Computed values

When R3m InSe(0001) on Cmcm La3TaO7(110) is calculated with r2SCAN+rVV10 with HSE06 band edges, the valence offset (film less substrate) is 0.31 eV and the conduction offset (film less substrate) is -3.49 eV.
We ran r2SCAN+rVV10 on Ag2Te (P-3m1) and found that its bulk over shear modulus is 4.10, its longitudinal sound speed is 2.56 km/s, its transverse sound speed is 1.10 km/s, its mean sound speed is 1.24 km/s, its Debye temperature is 129 K and its minimum lattice thermal conductivity is 0.32 W/(m K). When Ag2Te (P21/c) is measured, the mean speed of sound is 1.36 km/s (polycrystal, 98% dense, average of measured longitudinal and transverse speeds). When Ag2Te (α, monoclinic, P21/c) is measured, the Debye temperature is 150 K (80 K).
When NaFeIO6 (P312, #149) is calculated with r²SCAN, the cohesive energy is 3.65 eV/atom, the density is 4.45 g/cm³ and the formation energy with spin-orbit coupling is -0.969 eV/atom.
When CoBr2 (P-3m1) (on the r2SCAN+U+rVV10 structure) is calculated with r2SCAN+U+rVV10 with independent particles and r2SCAN+U+rVV10's gap, at long wavelengths, the refractive index is 2.12 and the birefringence is 0.0712.
We ran r2SCAN+rVV10 on ML MoSi2N4 contacted by Ag(100) and found that its unrelaxed work of separation is 0.434 J/m², its spacing is 3.08 Å, its work function of the contact is 4.29 eV and its change of vacuum level on adding the sheet is -0.685 eV.
We ran r²SCAN on Y3CuGeS7 (P6_3, #173) (at 600 K) and found that its lattice thermal conductivity within one 100 nm grain (a) is 0.90 W/(m K), its lattice thermal conductivity within one 100 nm grain (b) is 0.90 W/(m K) and its lattice thermal conductivity within one 100 nm grain (c) is 1.1 W/(m K).
We ran r²SCAN on Hf2SnN MAX phase and found that its permittivity at 633 nm (ε1) is 3.1 and its permittivity at 633 nm (ε2) is 17.
We ran r²SCAN on La2ZrPt3Ge4 (P-4m2) and found that its field gradient Vzz (La) is 4.71 ×10²¹ V/m², its field gradient's asymmetry (La) is 0.62, its quadrupole coupling size (La) is 23.5 MHz, its highest NQR line (La) is 4.83 MHz, its field gradient Vzz (Zr) is 1.50 ×10²¹ V/m² and its field gradient's asymmetry (Zr) is 0.00.
We ran rev-vdW-DF2 on TiMn2Se6 (P-3m1, #164) and found that its density of states within about 0.2 eV of the Fermi level is 0.501 states/eV per atom, its spin polarisation near the Fermi level is -25.86 %, its largest spin moment on one atom is 2.810 μB, its magnetocrystalline anisotropy (positive for an easy axis) is 0.185 meV/atom, its magnetocrystalline anisotropy per volume (positive for an easy axis) is 1.454 MJ/m³ and its orbital moment of the most magnetic element is 0.032 μB.
We ran r2SCAN+U on CrVAsO6 (P4_2nm, #102) (at 600 K) and found that its lattice thermal conductivity is 11 W/(m K), its isotopically pure lattice thermal conductivity is 11 W/(m K), its lattice thermal conductivity in 100 nm grains is 7.8 W/(m K), its lattice thermal diffusivity is 2.9 mm²/s, its isochoric heat capacity is 3.90 MJ/(m³ K) and its heat capacity weighted anharmonic linewidth percent of frequency is 2.2.
When KCuO2 (potassium cuprate(III)) (Cmcm, #63) is calculated with G0W0 with the Bethe-Salpeter equation (from r2SCAN) (remark: estimated for the indirect exciton, with the direct one at 1.57 eV), the computed optical gap by G0W0 and the Bethe-Salpeter equation is 1.17 eV.
When Br_S in BiAl2S4 (P4/nnc, #126) is calculated with r2SCAN with HSE06 band edges, the zero phonon line (hole capture at charge 0) is 2.31 eV, the relaxation energy (hole capture at charge 0) is 0.88 eV, the mean phonon energy (hole capture at charge 0) is 25 meV, the lower bound on the Huang Rhys factor (hole capture at charge 0) is 36.0, the classical barrier to nonradiative capture (hole capture at charge 0) is 0.57 eV and the emission peak if radiative (hole capture at charge 0) is 1.42 eV.
We ran r2SCAN+rVV10 on the bcc Nb(110)/trigonal CaMg2As2(0001) interface, coincidence cell 3 (remark: this method failed a lab check: work of separation) and found that its work of separation is 1.55 J/m².
When WMoSe2S2 (P-3m1, #164) (at 300 K) is calculated with r2SCAN+rVV10, the frequency below which heat is carried (50%) is 86 cm-1 and the frequency below which heat is carried (90%) is 133 cm-1.
We ran r²SCAN on MgNi2Si (P6_3/mmc, #194) and found that its formation energy is -0.42 eV/atom.
When the fcc Au(110)/rhombohedral Al2O3(0001) interface, coincidence cell 3 is calculated with r2SCAN+rVV10, the shortest distance across is 2.36 Å and the interface dipole is 0.241 eV.
We ran r2SCAN with HSE06 band edges on F_P in SrZnPF (P4/nmm, #129) (in the growth that favours it most) (remark: further charges may be stable) and found that its formation energy with Fermi level at valence band top (charge +2) is 1.01 eV, its formation energy with Fermi level at valence band top (charge +1) is 1.51 eV and its formation energy with Fermi level at valence band top (charge 0) is 1.83 eV.
We ran HSE06 on Na2Pd3O4 (Immm, #71) and found that its lattice constant a is 3.042 Å, its lattice constant b is 5.442 Å, its lattice constant c is 13.27 Å, its density is 6.489 g/cm³, its mean distance to the nearest neighbour is 2.102 Å and its mean distance from Na to its 4 nearest neighbours is 2.352 Å. Experimentally, Na2Pd3O4 (Immm) has a density of 6.49 g/cm³ (orthorhombic, X-ray density, X-ray diffraction).
We ran r²SCAN on Sc2MnRh3 (Cmmm, #65) and found that its shear modulus is 69.0 GPa, its Young's modulus is 180 GPa, its Poisson ratio is 0.31, its density is 8.03 g/cm³, its hydrostatic bulk modulus is 157 GPa and its universal anisotropy index is 0.04.
When ScInBr4 (C2/m) is calculated with r2SCAN+rVV10, the hole mass (at 3° from c) is 0.31 m_e, the hole mass (along b) is 2.1 m_e and the hole mass (at 3° from the normal to the bc plane) is 18 m_e.
When N_O in BaBPO5 (barium borophosphate) (P3_221, #154) (site 6c at 0.14 0.32 0.96, in the growth that favours it most) is calculated with r2SCAN with HSE06 band edges, the formation energy with Fermi level at valence band top (charge 0) is 2.43 eV and the formation energy with Fermi level at valence band top (charge -1) is 4.79 eV.
When Cs3Rb3VI8 (R-3m, #166) is calculated with r2SCAN+U+rVV10, the energy above hull is 67 meV/atom, the density is 3.61 g/cm³ and the formation energy with spin-orbit coupling is -1.487 eV/atom.
We ran r2SCAN with HSE06 band edges on V_Si in Zn2SiO4 (zinc orthosilicate) (I-42d, #122) and found that its transition level above valence band (0/-2) is 2.60 eV, its transition level below conduction band (0/-2) is 2.13 eV, its transition level above valence band (-3/-4) is 4.15 eV and its transition level below conduction band (-3/-4) is 0.58 eV.
When ordered YTe0.25Se0.75 (P6_3/mmc, #194) is calculated with r2SCAN+rVV10, the interband ε2 (3 eV) is 2.6 and the interband ε2 (5 eV) is 7.0.
We ran PBEsol on InGa3S4Te2 (P1, #1) and found that its mean electron effective mass is 0.20 m_e.
When BaAgScTe3 (Cmcm, #63) (at 300 K) is calculated with r2SCAN+rVV10, the cubic forces at classical thermal displacements percent of harmonic is 23, the four phonon percent of heat carrying phonons scattering is 12 and the tunnelling percent of conductivity is 11.
When La3Ni2Zn9 (Immm, #71) is calculated with r²SCAN, the permittivity at 633 nm (ε1) is -5.4 and the permittivity at 633 nm (ε2) is 21.
We ran optB88-vdW on Zn_Ti^0 in Ti4Pd4Zn (I4/mmm, #139) (27-atom cell, from the pure elements) (remark: doubtful: it includes the strain energy of another functional's geometry) and found that its formation energy is 0.03 eV.
When LuCl3 (lutetium trichloride) (R-3, #148) is calculated with r2SCAN+rVV10, the hole mass (in the ab plane) is 4.1 m_e and the hole mass (along c) is 0.77 m_e.
When Y3PdNiCuIn3 (P-6, #174) is calculated with PBEsol, the volume is 20.3 Å³/atom.
We ran PBE0 on S_O in monoclinic hafnium(IV) oxide and found that its transition level above valence band (+4/+2) is 1.84 eV, its transition level above valence band (+2/0) is 2.41 eV and its transition level above valence band (0/-1) is 5.98 eV.
We ran MACE-MPA-0 (machine-learned potential) on RhCo3Ir5 (Imm2, #44) and found that its transverse speed of sound in a polycrystal is 3.154 km/s and its elastic Debye temperature is 439.1 K.